Calculated properties

formula  space group  functional  calculated smallest direct band-gap energy Eg,dir [eV]  calculated fundamental gap including spin–orbit effects [eV]  observed
monoclinic Sr₂SiS₄  P2₁/m, monoclinic  HSE06  4.17  3.96  band gap = 4.35 eV (monoclinic P21/m, powder, diffuse reflectance), optical gap = 4.35 eV (roughly, the onset of absorption, at an unstated temperature, by diffuse reflectance, on a powder)
triclinic Nb₂KCl₁₁  P1̄, triclinic  HSE06  3.18  3.17  -